half-Heusler MgCuSb
functional: r²SCAN+rVV10
shear elastic modulus: 45.2 GPa
Young modulus: 114 GPa

Ag3Zn3Ga (space group P-1)
functional: r2SCAN meta-GGA
formation energy from the elements: 0.00 eV per atom

Sr2SF2 (space group P-3m1)
functional: GGA-PBEsol
remark: without LO-TO splitting
highest-frequency Γ mode without LO–TO splitting: 284 1/cm

Sc2Mg3Co3 (space group P4/mmm)
functional: r2SCAN meta-GGA
average volume per atom: 17.0 Å^3/atom

Rb2Bi2(SeO3)3F2 (space group Cm)
functional: r2SCAN meta-GGA
dE_g/dP: 80.5 meV/GPa
computed band-gap deformation potential dE_g/d ln V: -3.20 eV
computed a_V (lowest direct gap): -2.68 eV
bulk modulus −V(∂P/∂V): 39.7 GPa

AuAgS4 (space group P2/c)
functional: MVS
computed largest eigenvalue gap in the neighborhood of the Fermi level: 0.569 eV
computed HOMO-LUMO gap: 0.569 eV

CaF2-type NiSi2(110) on anosovite-type Ta3N5(001)
functional: r²SCAN+rVV10 with HSE06 band edges
remark: this method failed a lab check: a barrier's change between two metals on one substrate
n-type SBH: 0.95 eV
p-type SBH: 1.28 eV

B2PAs (space group Pmc21), +2.4% biaxial strain in the (001) plane, other dimensions held
functional: HSE06 hybrid DFT
frequency of the lowest Γ-point optical mode (negative values denote imaginary frequencies): 146.1 1/cm

HfP2Se6 (space group P42/m)
functional: r²SCAN+rVV10
magnetic moment per atom: 0.00 μB per atom

Ni4Mg3In5 (space group P-43m), on the lattice of Pt4Mg3In5
functional: DFT-LDA
computed energy band gap: 0.00 eV

Sc5Co2In2Ga (space group P4/mbm)
functional: r2SCAN meta-GGA
bare plasma frequency ω_pl: 2.93 eV
Fermi-surface rms average of v_F: 3.28 ×10⁵ m/s
ρ_0 × λ: 21.3 ×10⁻¹⁶ Ω m²
minimum unscreened plasma frequency: 2.23 eV
plasma frequency along the direction where it is highest: 3.97 eV
product of bulk resistivity and mean free path (ρ_0λ) along the optimal axis: 14.1 ×10⁻¹⁶ Ω m²

ordered Rb0.5Na0.5TlCl2 (space group P2/m)
functional: r²SCAN+rVV10
energy above the hull (EAH): 58 meV/atom
crystal binding energy relative to isolated atoms: 3.15 eV per atom
volumetric mass density: 4.50 g/cm3
ΔE_f with SOC: -1.612 eV per atom

CaAlSiO4F (space group C2/c), Cl atom occupying an O lattice site, site 8f at 0.2 0.43 0.91
functional: r²SCAN with HSE06 band edges
unpaired-spin count for q = +1: 0.00
unpaired-spin count for q = 0: 1
unpaired-spin count for q = -1: 0.00

ordered AgBSe1.5S0.5 (space group C2)
functional: r2SCAN meta-GGA
mean net atomic charge of Ag from Bader analysis: 0.39 e
mean net atomic charge of B from Bader analysis: 1.02 e
mean net atomic charge of Se from Bader analysis: -0.58 e
mean net atomic charge of S from Bader analysis: -1.08 e

LiGaS2 (space group Pna21), on the r2SCAN structure
functional: evGW0
computed smallest valence-to-conduction band separation at the same k-point: 5.13 eV
experiment: band gap = 4.15 eV (orthorhombic Pna21, single crystal, optical absorption)

ReO3-type UO3, Cu interstitial, in equilibrium with the phases into which the crystal would decompose
functional: r²SCAN with HSE06 band edges
remark: further charges may be stable; The perfect crystal gains by a distortion that a defect or a carrier set off in another calculation, so it is probably unstable at 0 K, and these numbers are for the undistorted form
formation energy at the VBM for charge state +3: -4.25 eV
formation energy at the VBM for charge state +2: -3.22 eV

YScSi (space group I4/mmm), (100) face, 6.3 Å film
functional: r²SCAN+D3(BJ)
E_surf: 1.63 J/m²

NaMgSb (space group P4/nmm), holes
functional: HSE06 + spin-orbit coupling
highest power factor normalised by the relaxation time at 300 K: 12 ×10¹⁰ W/(m K² s)
highest power factor normalised by the relaxation time at 600 K: 37 ×10¹⁰ W/(m K² s)
highest power factor normalised by the relaxation time at 900 K: 61 ×10¹⁰ W/(m K² s)

RbBaPSe4 (space group P21/m)
functional: r²SCAN + spin-orbit coupling
hole-band spin splitting: 0.00 meV
α (VB spin splitting): 0.00 eV Å
spin-splitting energy ΔE (CB): 0.00 meV
spin-splitting parameter α of the conduction band: 0.00 eV Å

melt-quenched amorphous Al2O3-BaO (47.3 mol% BaO, balance Al2O3)
functional: r2SCAN meta-GGA
remark: a learned potential made the glass
static dielectric constant: 10.846

LaSc2In2 (space group P4/mbm)
functional: r2SCAN meta-GGA
mean net atomic charge of La from Bader analysis: 0.91 e
mean net atomic charge of Sc from Bader analysis: 1.26 e
mean net atomic charge of In from Bader analysis: -1.72 e

chalcopyrite CdSnAs2 (space group I-42d), at 600 K
functional: r²SCAN+rVV10
percentage ratio of third-order to harmonic forces under classical thermal sampling: 27
four-phonon percentage of the total scattering rate of heat-carrying phonons: 33
Wigner coherence term as a percentage of total κ_L: 4

PtSeCl (space group P2/c), no spin
functional: rev-vdW-DF2
average volume per atom: 23.1 Å^3/atom

orthorhombic VB(010) on rhombohedral BaTiO3(11-20)
functional: r²SCAN+rVV10 with HSE06 band edges
remark: this method failed a lab check: a barrier's change between two metals on one substrate
n-type SBH: 0.23 eV
p-type SBH: 3.44 eV

TiIr6Rh (space group Fm-3m)
functional: r2SCAN meta-GGA
remark: doubtful
density of electronic states g(E) within roughly 0.2 eV on either side of the Fermi level: 0.683 states/eV per atom

SrSn(PO4)2 (space group C2/c)
functional: r2SCAN meta-GGA
O 2p orbital occupancy per atom: 5.1
barycentre of the filled part of the O 2p band referenced to the valence band edge E_v: -2.63 eV

K3Y2USe6 (space group C2/m)
functional: r²SCAN+rVV10
closest Y–Se contact distance: 2.89 Å
closest U–Se contact distance: 2.95 Å
closest K–Se contact distance: 3.24 Å

BaAlSiH (space group P3m1)
functional: r2SCAN meta-GGA
mean net atomic charge of Ba from Bader analysis: 1.30 e
mean net atomic charge of Al from Bader analysis: 1.79 e
mean net atomic charge of Si from Bader analysis: -2.28 e
mean net atomic charge of H from Bader analysis: -0.81 e

CaGaO(BO3) (space group Ccc2), conduction electrons
functional: HSE06 + spin-orbit coupling
absolute Seebeck coefficient S(T = 600 K) at doping level N = 1e+18 cm⁻³: -497 uV/K
absolute Seebeck coefficient S(T = 600 K) at doping level N = 1e+19 cm⁻³: -302 uV/K
absolute Seebeck coefficient S(T = 600 K) at doping level N = 1e+20 cm⁻³: -127 uV/K

Sc4GeSe3 (space group P2/c), -1% biaxial strain in the (001) plane
functional: r2SCAN meta-GGA
lattice parameter along the a axis: 6.672 Å
lattice parameter b: 7.695 Å
c lattice constant: 6.755 Å
volumetric mass density: 4.961 g/cm3
average nearest-neighbor distance ⟨d_NN⟩: 2.678 Å
shortest center-to-vertex distance in the Sc coordination polyhedron: 2.637 Å

TiTa6Mo5 (space group Cmmm)
functional: r2SCAN meta-GGA
closest Ta–Mo contact distance: 2.76 Å
closest Ti–Ta contact distance: 2.81 Å

cubic ZnTe(100) on chalcopyrite CuInTe2(001), fit 2
functional: r²SCAN+rVV10
remark: not checked against measurements
valence band lineup (ZnTe measured from CuInTe2): -0.61 eV
conduction band lineup (ZnTe measured from CuInTe2): 0.68 eV